Calculated properties

[PET-OMAD-S (machine-learned potential)] Sb3GaN2As2 in Amm2: lowest zone-center optical phonon frequency (negative if imaginary) = -131.8 1/cm
[HSE06] VGeAs in #107, constrained to the NbGeAs lattice (remark: doubtful: the run may have ended in a false, metastable or unconverged electronic or spin state): lowest zone-center optical phonon frequency (negative if imaginary) = 116.4 1/cm
[HSE06] SrScIr₂Ga₂ in #164: lowest zone-center optical phonon frequency (negative if imaginary) = 86.45 1/cm
[SevenNet-0 (machine-learned potential)] Mg₂AlTaO₆ in #225: lowest zone-center optical phonon frequency (negative if imaginary) = -312.1 1/cm
[PBEsol] Sc2SiS in R-3m: lowest zone-center optical phonon frequency (negative if imaginary) = 194.5 1/cm
[PBEsol] ordered MoGe₀.₅Si₁.₅ in #38: lowest zone-center optical phonon frequency (negative if imaginary) = 175.8 1/cm
[PET-MAD-S 1.6 (machine-learned potential)] ZrRhPdAu in #47, uniaxial [010] strain of -1.6%: lowest zone-center optical phonon frequency (negative if imaginary) = 107.5 1/cm
[PET-OMat-S (machine-learned potential)] Mg₂CdSc₆Hg₃ in #65, constrained to the Mg₂CdSc₆Zn₃ lattice: lowest zone-center optical phonon frequency (negative if imaginary) = 53.37 1/cm
[r2SCAN] B₂NP in #115, biaxial ε∥ = -1%, (001) plane: lowest zone-center optical phonon frequency (negative if imaginary) = 430.1 1/cm, mean κ_lat (T = 300 K) = 123.1 W m-1 K-1, in-plane (⊥ c) lattice thermal conductivity at 300 K = 124.6 W m-1 K-1, lattice thermal conductivity parallel to c (300 K) = 120.0 W m-1 K-1, directionally averaged lattice thermal conductivity at 300 K without isotope scattering = 131.5 W m-1 K-1
[PBEsol] RuNi₂Al₃ in #164: lowest zone-center optical phonon frequency (negative if imaginary) = 156.1 1/cm
[SevenNet-0 (machine-learned potential)] ZnRhIn2 in P4/mmm: lowest zone-center optical phonon frequency (negative if imaginary) = -48.83 1/cm
[r2SCAN] MgCN2 in P63/mmc: lowest zone-center optical phonon frequency (negative if imaginary) = 34.67 1/cm
[r2SCAN+rVV10] Zn4Se3Te in Pmm2, +3.6% shear strain between [100] and [001]: lowest zone-center optical phonon frequency (negative if imaginary) = 52.53 1/cm
[EAM (force field)] FeCo₄Ni₈ in #12: lowest zone-center optical phonon frequency (negative if imaginary) = 81.58 1/cm
[PET-OMat-S (machine-learned potential)] MgZn₃S₂Te₂ in #5, uniaxial [100] strain of +1.6%: lowest zone-center optical phonon frequency (negative if imaginary) = 66.55 1/cm
[MACE-MPA-0 (machine-learned potential)] MnCoIrSn in #47: lowest zone-center optical phonon frequency (negative if imaginary) = 105.1 1/cm
[PBEsol] ordered Hf₀.₅Ti₀.₅Au in #99, biaxial ε∥ = -0.75%, (001) plane: lowest zone-center optical phonon frequency (negative if imaginary) = 102.0 1/cm
[PET-MAD-S 1.6+D3(BJ) (machine-learned potential)] AsS₃F in #7: lowest zone-center optical phonon frequency (negative if imaginary) = 52.07 1/cm
[HSE06] Nb₂CrZn in #123: lowest zone-center optical phonon frequency (negative if imaginary) = 120.3 1/cm
[r2SCAN] RbHgAlF₆ in #149: lowest zone-center optical phonon frequency (negative if imaginary) = 35.42 1/cm
[HSE06+D3(BJ)] Ti₂NbTe₂ in #139, constrained to the Hf₂NbTe₂ lattice: lowest zone-center optical phonon frequency (negative if imaginary) = 43.59 1/cm
[r2SCAN] ordered Si₀.₅Ge₀.₅ in #12: lowest zone-center optical phonon frequency (negative if imaginary) = 81.49 1/cm, mean κ_lat (T = 300 K) = 58.15 W m-1 K-1, directionally averaged lattice thermal conductivity at 300 K without isotope scattering = 66.53 W m-1 K-1
[SevenNet-0 (machine-learned potential)] DyTi₂Co₂ in #139 (remark: doubtful: it relaxed to a cell whose proportions differ from the given one's by over 8%): lowest zone-center optical phonon frequency (negative if imaginary) = 95.06 1/cm
[r2SCAN] LaPdSn in #194: lowest zone-center optical phonon frequency (negative if imaginary) = 31.12 1/cm
[PBEsol] Mg₃Mn₂HgSe₆ in #156 (remark: not the ground state): lowest zone-center optical phonon frequency (negative if imaginary) = 19.80 1/cm
[PBEsol] CuSn₄ in #68, uniaxial [010] strain of +1%: lowest zone-center optical phonon frequency (negative if imaginary) = 35.51 1/cm
[r2SCAN] ordered Ge₀.₆₂₅Si₀.₃₇₅ in #160, ε = +2.4% along [11-20], all other strain components zero: lowest zone-center optical phonon frequency (negative if imaginary) = 62.33 1/cm
[PBEsol] WInO4 in Cmmm: lowest zone-center optical phonon frequency (negative if imaginary) = 96.43 1/cm
[PBEsol] 2H-SiC in P63mc, +2.25% shear strain between [11-20] and [1-100]: lowest zone-center optical phonon frequency (negative if imaginary) = 251.4 1/cm, average high-frequency dielectric constant = 7.151, direction-averaged n(0) = 2.674; vs observed: unstrained SiC (2H, P63mc): refractive index = 2.6686 (at 500 nm); unstrained SiC (P63mc): electronic permittivity = 6.51 (in the basal plane, long-wavelength limit of Cauchy fit to measured indices)
[r2SCAN] CdMgZnSSe2 in Cc, +1.5% uniaxial strain along [010], other dimensions held: lowest zone-center optical phonon frequency (negative if imaginary) = 49.18 1/cm, average high-frequency dielectric constant = 5.309, direction-averaged n(0) = 2.304
[r2SCAN] BaSrBeAs₂ in #36: lowest zone-center optical phonon frequency (negative if imaginary) = 48.46 1/cm
[LDA] CsNbO₃ in #160: lowest zone-center optical phonon frequency (negative if imaginary) = 163.2 1/cm, average high-frequency dielectric constant = 5.349, direction-averaged n(0) = 2.313, Δn (ne − no) = -0.160